{"formula": "rhombohedral Sr2Mg3In intermetallic", "sg": "R-3m, no. 166", "xc": "r²SCAN", "electric field gradient Vzz at Sr [×10²¹ V/m²]": -1.74, "EFG asymmetry parameter η at the Sr site": 0.00, "Sr quadrupolar coupling magnitude [MHz]": 12.8, "position of the highest-frequency peak in the strontium NQR spectrum [MHz]": 2.14, "electric field gradient Vzz at Mg [×10²¹ V/m²]": -0.28, "EFG asymmetry parameter η at the Mg site": 0.48}
{"formula": "orthorhombic calcium silver oxide CaAgO2", "sg": "Pmma, no. 51", "xc": "r²SCAN", "electric field gradient Vzz at Ag [×10²¹ V/m²]": -6.80, "EFG asymmetry parameter η at the Ag site": 0.15, "electric field gradient Vzz at Ca [×10²¹ V/m²]": -1.59, "EFG asymmetry parameter η at the Ca site": 0.22, "Ca quadrupolar coupling magnitude [MHz]": 1.57, "position of the highest-frequency peak in the calcium NQR spectrum [MHz]": 0.335}
{"formula": "LaMg6Cu6", "sg": "Immm", "xc": "r²SCAN", "real part ε1 of the complex permittivity for 633 nm light": -13, "imaginary part of the dielectric function at 633 nm": 11}
{"formula": "orthorhombic MnGaAl3 intermetallic", "sg": "Imma, no. 74", "xc": "r²SCAN", "magnetic moment [Bohr magnetons per atom]": 0.0}
{"formula": "tetragonal magnesium tantalum nitride MgTaN2 (101) surface", "sg": "I41/amd, no. 141", "case": "MgN-terminated, with TaN beneath", "xc": "r²SCAN", "surface energy σ [J/m2]": 2.0}
{"formula": "monoclinic zirconium triselenide (ZrSe3)", "sg": "P21/m, no. 11", "xc": "r²SCAN+rVV10 with HSE06 band edges", "p-type doping limit above the VBM [eV]": -0.82, "depth of the n-type pinning level below EC [eV]": -0.94}
{"formula": "rhombohedral LaAg2Zn intermetallic", "sg": "R-3m, no. 166", "case": "(11-20) facet, film 6.9 angstroms in thickness", "xc": "HSE", "remark": "doubtful: it includes the strain energy of another functional's geometry", "surface energy σ [J/m2]": 0.9}
{"formula": "olivine dimagnesium silicate", "case": "Fe_Si", "xc": "r²SCAN, against HSE06's band edges", "position of the defect's donor level below E_CBM [eV]": 5.06, "acceptor CTL w.r.t. VBM [eV]": 2.68, "distance of the deepest charge transition level from the closer band edge [eV]": 2.68, "defect-related photoluminescence (PL) peak energy [eV]": 2.77, "defect capture barrier Eb (classical) [eV]": 1.55}
{"formula": "Sm4Ge3S12", "sg": "R3c", "xc": "r²SCAN", "average phonon frequency of the Sm atoms [cm^-1]": 97, "average phonon frequency of the Ge atoms [cm^-1]": 213, "average phonon frequency of the S atoms [cm^-1]": 243}
{"formula": "tetragonal ordered Hf0.5Zr0.5N", "sg": "P4/mmm, no. 123", "xc": "vdW-DF3-opt1", "formation energy per atom [eV atom⁻¹]": -2.0}
{"formula": "cubic BaPt4In intermetallic", "sg": "F-43m, no. 216", "xc": "r²SCAN", "spectral reflectance R(λ) at 450 nm [%]": 57, "spectral reflectance R(λ) at 550 nm [%]": 59, "spectral reflectance R(λ) at 633 nm [%]": 55, "spectral reflectance R(λ) at 650 nm [%]": 54}
{"formula": "tetragonal scheelite BiVO4", "sg": "I41/a", "case": "neutral O vacancy, O-rich", "xc": "r²SCAN", "defect formation energy (no ionic relaxation) [eV]": 4.89}
{"formula": "hexagonal zinc indium gallium oxide Zn4InGaO7", "sg": "P63/mmc, no. 194", "case": "temp. 300 K", "xc": "r²SCAN", "lattice contribution to the thermal conductivity parallel to a [W/m-K]": 28, "LTC along the b-axis [W/m-K]": 28, "κL along c [W/m-K]": 15}
{"formula": "rhombohedral magnesium yttrium hafnium oxide MgY2HfO6", "sg": "R3, no. 146", "xc": "GGA-PBEsol", "formation energy per atom [eV atom⁻¹]": -3.5}
{"formula": "triclinic C8H18N10S2", "sg": "P-1, no. 2", "xc": "r²SCAN+rVV10", "C45 [GPa]": -0.3, "C46 [GPa]": 0.9, "C56 [GPa]": 0.0}
{"formula": "Ni3Sn4 (001)/BaZrO3 (100) Schottky contact, coincidence cell 2", "xc": "r²SCAN+rVV10 with HSE06 band edges", "remark": "this method failed a lab check: a barrier's change between two metals on one substrate", "ΦBn [eV]": 1.19, "ΦBp [eV]": 3.49}
{"formula": "CaAgScS3", "sg": "P21/m", "case": "N on S's site, site 2e at 0.57 0.25 0.37", "xc": "r²SCAN with HSE06 band edges", "(0/-) charge transition level above the VBM [eV]": 0.02, "(0/-) charge transition level below the CBM [eV]": 1.54}
{"formula": "orthorhombic Ti2Mo2CN", "sg": "Imm2, no. 44", "case": "under biaxial strain of -1.5% in the (100) plane", "xc": "GGA-PBEsol", "V/N [Å³ per atom]": 12}
{"formula": "tetragonal thallium tetrafluoroaluminate (TlAlF4)", "sg": "P4/mmm, no. 123", "xc": "r²SCAN+SOC", "V/N [Å³ per atom]": 14, "measured": "volume = 14.36 Å³/atom (diffraction)"}
{"formula": "trigonal Sm2O2(CN2)", "sg": "P-3m1, no. 164", "case": "Zr_Sm", "xc": "r²SCAN with HSE06 band edges", "300 K emission peak width (FWHM) for capture of a VBM hole by the 0 charge state [eV]": 0.64}
{"formula": "orthorhombic scandium orthovanadate (ScVO4)", "sg": "Cmcm, no. 63", "case": "v_V, under the most favorable growth conditions for the defect", "xc": "r²SCAN with HSE06 band edges", "remark": "further charges may be stable", "ΔEf(q = -3) with the Fermi energy at the VBM [eV]": 15.21, "ΔEf(q = -4) with the Fermi energy at the VBM [eV]": 20.71, "ΔEf(q = -5) with the Fermi energy at the VBM [eV]": 24.69}
{"formula": "monoclinic K3Pu(BO3)2", "sg": "C2/m, no. 12", "xc": "r²SCAN+U", "E above hull [meV atom⁻¹]": 0.0, "ρ [g/cc]": 4.32}
{"formula": "monoclinic rubidium silver zinc sulfide RbAgZnS2", "sg": "C2/c, no. 15", "xc": "BEEF-vdW", "lowest q = 0 optical phonon frequency ν_opt (minus sign if imaginary) [cm^-1]": 21.44}
{"formula": "hexagonal gallium mononitride", "case": "Si_Ga–C_Ga center", "xc": "HSE", "remark": "at or just beyond a band edge in HSE06", "(+/0) charge transition level above the VBM [eV]": 3.27, "(+/0) charge transition level below the CBM [eV]": -0.07}
{"formula": "triclinic C16H12ClN3S", "sg": "P-1, no. 2", "xc": "r²SCAN+rVV10", "mean Bader basin volume V_Bader of C [Å³]": 10.0, "mean Bader basin volume V_Bader of H [Å³]": 6.4, "mean Bader basin volume V_Bader of N [Å³]": 15.5, "mean Bader basin volume V_Bader of S [Å³]": 22.7, "mean Bader basin volume V_Bader of Cl [Å³]": 31.9}
{"formula": "amorphous Hf64Al18Zr18 oxide", "xc": "r²SCAN+rVV10", "remark": "a learned potential made the glass; this method failed its lab check; its conductivities tend to be low", "κAF at 100 K [W/m-K]": 0.404, "κAF at 150 K [W/m-K]": 0.573, "κAF at 200 K [W/m-K]": 0.705, "κAF at 250 K [W/m-K]": 0.802, "κAF at 400 K [W/m-K]": 0.962, "κAF at 500 K [W/m-K]": 1.01}
{"formula": "film of Pt (111) on tetragonal ZrO2 (101)", "xc": "r²SCAN+rVV10", "d_min (film–substrate) [Å]": 2.07, "interface dipole [eV]": 0.687}
{"formula": "trigonal Sc2CF2", "sg": "P-3m1, no. 164", "xc": "r²SCAN+rVV10", "formation energy per atom [eV atom⁻¹]": -2.7}
{"formula": "Ca3Th2PuP6", "sg": "C2/m", "xc": "r²SCAN+rVV10", "calculated band-gap energy [eV]": 0.3}
{"formula": "monoclinic Ga5NPAs3", "sg": "Cm, no. 8", "xc": "r²SCAN", "unit-cell edge length a [Å]": 12.64, "lattice parameter b [Å]": 3.827, "lattice constant c [Å]": 9.333}
{"formula": "trigonal GdTiSbO6", "sg": "P312, no. 149", "xc": "r²SCAN", "electric field gradient Vzz at O [×10²¹ V/m²]": 6.23, "EFG asymmetry parameter η at the O site": 0.51, "O quadrupolar coupling magnitude [MHz]": 3.86, "position of the highest-frequency peak in the oxygen NQR spectrum [MHz]": 1.11}
{"formula": "SrEr2S4", "sg": "Pnma", "xc": "r²SCAN", "effective hole mass parallel to a [mₑ]": 0.49, "effective mass of holes in the c direction [mₑ]": 1.4, "b-axis hole mass mh,b [mₑ]": 2.5}